amorphous FeTaP alloy (atomic ratio Fe:Ta:P = 77:8:15) by r2SCAN (remark: a learned potential made the glass) -> mass density 8.378 g/cc, ⟨CN⟩ 12.525, mean bond distance 2.606 angstrom, formation energy per atom (E_form) -0.070 eV atom⁻¹
Y8HfN8F2 (space group C2/m, monoclinic) by r²SCAN+rVV10 -> ρ 6.51 g/cc, signed distance to the hull of all other phases (positive above) 13 meV/atom, cohesive energy per atom 6.65 eV atom⁻¹, electronic DOS g(E_F) 0.14 per eV per atom
CrW2Te2Se4 (space group Pc, monoclinic) by r²SCAN+rVV10 -> ρ 8.22 g/cc
RaMo6O12 (space group C2/m, monoclinic) by HSE06 -> ρ 6.00 g/cc, signed distance to the hull of all other phases (positive above) 182 meV/atom
CeCmPo6 (space group Amm2, orthorhombic) by r²SCAN+rVV10 -> ρ 9.94 g/cc
BaZn2Si2 (space group I4/mmm) by PBEsol -> ρ 5.459 g/cc, mean nearest-neighbour distance 2.664 angstrom, cell parameter a 4.443 angstrom, lattice constant c 9.995 angstrom, average of the 4 shortest interatomic distances from the Zn site 2.569 angstrom [experiment: a = 4.5, c = 10.2 Å]
MnReO5 (space group P21/c) by r2SCAN -> ρ 6.90 g/cc, signed distance to the hull of all other phases (positive above) 74 meV/atom, cohesive energy per atom 5.38 eV atom⁻¹
MnSn2SbSe5 (space group Cmc2_1, orthorhombic) by r²SCAN+rVV10 -> ρ 5.83 g/cc
BiInSe2 (space group R-3m) by r²SCAN+rVV10 -> ρ 7.13 g/cc, signed distance to the hull of all other phases (positive above) 90 meV/atom, cohesive energy per atom 3.08 eV atom⁻¹, electronic DOS g(E_F) 0.03 per eV per atom
YHf2Co9 (space group R-3m, rhombohedral) by r2SCAN -> ρ 9.96 g/cc
U4Os7Be6 (space group Im-3m, cubic) by r2SCAN -> ρ 15.62 g/cc, signed distance to the hull of all other phases (positive above) 119 meV/atom, cohesive energy per atom 6.13 eV atom⁻¹, electronic DOS g(E_F) 0.81 per eV per atom
ScAl7N8 (space group Cm, monoclinic) by r2SCAN -> ρ 3.30 g/cc, signed distance to the hull of all other phases (positive above) 84 meV/atom, cohesive energy per atom 5.83 eV atom⁻¹
NiBBi (space group P-1, triclinic) by r²SCAN+rVV10 -> ρ 9.31 g/cc, signed distance to the hull of all other phases (positive above) 92 meV/atom, cohesive energy per atom 4.67 eV atom⁻¹, electronic DOS g(E_F) 0.38 per eV per atom
Na2DyWO4(PO4) (space group Ibca, orthorhombic) by r2SCAN -> ρ 4.90 g/cc
Fe2O(AsO4) (space group P2/c) by r²SCAN+U -> ρ 4.58 g/cc, signed distance to the hull of all other phases (positive above) 33 meV/atom
amorphous Si61Al22Y17 oxide by a learned potential -> mass density 2.841 g/cc, atomic number density ρ_0 71.540 atoms/nm³, average cation CN 4.448